{"formula": "Ag8Zn2Sn", "sg": "C2/m", "xc": "DFT-r2SCAN", "states at Fermi level with spin-orbit coupling [per eV per atom]": 0.24}
{"formula": "monoclinic Ni2Zn", "sg": "C2/m", "xc": "r2SCAN + SOC", "spin magnetisation [T]": 0.20}
{"formula": "orthorhombic HfZrIn2", "sg": "Cmmm", "xc": "DFT-r2SCAN", "elastic constant (C11) [GPa]": 185, "elastic constant (C12) [GPa]": 75.8, "elastic constant (C13) [GPa]": 54.8, "elastic constant (C22) [GPa]": 156, "elastic constant (C23) [GPa]": 74.8, "elastic constant (C33) [GPa]": 184}
{"formula": "δ′-LiAl3", "sg": "Pm-3m", "xc": "rVV10", "elastic constant C33 [GPa]": 131, "elastic constant C44 [GPa]": 39.3, "elastic constant C66 [GPa]": 39.3}
{"formula": "monoclinic Sc2Fe2CSn2", "sg": "C2/m", "case": "spins ferromagnetic", "xc": "DFT (LDA)", "magnetic moment [μB/atom]": 0.5}
{"formula": "C9H12N8", "sg": "P-1", "xc": "DFT-HSE06", "calculated band gap [eV]": 4.0}
{"formula": "rhombohedral Sr3ZnPdO6", "sg": "R-3c", "case": "nitrogen at the oxygen position", "xc": "r2SCAN with HSE06 band edges", "emission width at 300 K (hole capture at charge -1) [eV]": 0.49}
{"formula": "monoclinic Ba3Cu2AgO6", "sg": "C2/m", "xc": "r2SCAN+rVV10", "formation energy [eV/atom]": -1.8}
{"formula": "orthorhombic CaPtIn2", "sg": "Cmcm", "measured": "band gap = 0 eV (metallic, no gap)", "xc": "optB86b-vdW", "calculated band gap [eV]": 0.0}
{"formula": "trigonal RbPtCu5AlAs2", "sg": "P3m1", "xc": "DFT-r2SCAN", "bulk modulus [GPa]": 72}
{"formula": "orthorhombic BaZn(CN2)2", "sg": "Pbca", "xc": "DFT-r2SCAN", "electronic permittivity": 3.39, "ionic permittivity": 4.82, "refractive index": 1.84, "birefringence": 0.165, "reflectance below the gap": 0.088, "electronic polarisability [Å³ per formula unit]": 13.0}
{"formula": "InS", "sg": "P63/mmc", "xc": "r2SCAN+rVV10", "electrons per atom (filled shells, In 5s)": 1.1, "band centre from the valence band top (filled shells, In 5s) [eV]": -5.67, "electrons per atom (filled shells, In 5p)": 1.6, "electrons per atom (filled shells, S 3p)": 4.6, "band centre from the valence band top (filled shells, S 3p) [eV]": -2.91}
{"formula": "YSeS", "sg": "Immm", "case": "electrons", "xc": "r2SCAN + SOC", "remark": "The undoped crystal's own electrons and holes change the coefficient by 10 μV/K or more up to 10¹⁸ per cm³ at 600 K and up to 10¹⁹ at 900 K, and the second set's often at heavier doping and lower temperature too. Those values hang on the gap, and on giving electrons and holes the same relaxation time. r2SCAN usually makes a gap too narrow. HSE06 gives these bands a gap of 1.24 eV", "highest power factor over relaxation time (300 K) [×10¹⁰ W/(m K² s)]": 47, "highest power factor over relaxation time (600 K) [×10¹⁰ W/(m K² s)]": 96, "highest power factor over relaxation time (900 K) [×10¹⁰ W/(m K² s)]": 130}
{"formula": "tetragonal K2CuMnBr6", "sg": "I4/m", "xc": "r2SCAN+U+rVV10", "effective density of valence states at 300 K [per cm³]": 2.2e+19, "distance to the next valence band of its spin [eV]": 0.82, "distance to the valence top of the other spin [eV]": 0.73}
{"formula": "triclinic C3H10N10O", "sg": "P-1", "xc": "DFT-HSE06", "calculated band gap [eV]": 4.0}
{"formula": "rhombohedral ScTa4C5", "sg": "R-3m", "case": "(10-110) slab, terminated by ScTa4C5 over ScTa4C5", "xc": "DFT-r2SCAN", "outer atoms move out from slab middle (C) [Å]": 0.03, "outer atoms move out from slab middle (Ta) [Å]": -0.15, "outer atoms move out from slab middle (Sc) [Å]": 0.04}
{"formula": "YCuSi", "sg": "P63/mmc", "xc": "DFT-r2SCAN", "remark": "without LO-TO splitting", "highest zone-center phonon [cm-1]": 333}
{"formula": "hexagonal Ca3Au2AgTl3", "sg": "P-62m", "case": "+1.5% biaxial strain in the (0001) plane", "xc": "DFT-PBEsol", "remark": "doubtful", "density of states within about 0.2 eV of the Fermi level [states/eV per atom]": 0.554, "energy relative to the unstrained cell [meV/atom]": 3.016}
{"formula": "monoclinic Rh2Pd5Pt5", "sg": "C2/m", "xc": "DFT-r2SCAN", "magnetic moment [μB/atom]": 0.5}
{"formula": "trigonal CdMn2Br6", "sg": "P-31m", "xc": "r2SCAN+U+rVV10", "distance to the next valence band of its spin [eV]": 0.00}
{"formula": "MnPtTeO6", "sg": "P-31c", "xc": "r2SCAN+U", "magnetic moment [μB/atom]": 0.0}
{"formula": "tetragonal AgCo2Al3", "sg": "P4/mmm", "xc": "WC", "calculated band gap [eV]": 0.0}
{"formula": "V2Pd4Au3", "sg": "C2/m", "xc": "DFT-r2SCAN", "states at Fermi level with spin-orbit coupling [per eV per atom]": 0.66}
{"formula": "tetragonal BaAu2Bi2", "sg": "P4/nmm", "xc": "r2SCAN+rVV10", "nearest neighbours (Au–Bi) [Å]": 2.77, "nearest neighbours (Ba–Au) [Å]": 3.65}